Calculated properties

We ran PBEsol on pyrite-type MgTe2 (Pa-3) and found that its lowest optical phonon at the zone centre (negative if imaginary) is 52.87 cm⁻¹, its mean lattice thermal conductivity at 300 K is 3.159 W/(m K) and its mean lattice thermal conductivity at 300 K with a single isotope of each element is 3.379 W/(m K).

We ran r2SCAN on ScZr₂S₄ (P4/mmm) and found that its volume is 19.7 Å³/atom.

We ran PBEsol on cubic double perovskite Ba₂MgWO₆ (at p = 2.5 GPa) and found that its volume is 13.0 Å³/atom. When Ba2MgWO6 (Fm-3m) at ambient pressure is measured, the volume is 13.32 Å³/atom (diffraction).

When Hf2CrFeGe2 (P21/m) is calculated with r2SCAN, the density is 10.42 g/cm³, the cohesive energy is 5.30 eV/atom and the states at Fermi level is 0.44 per eV per atom.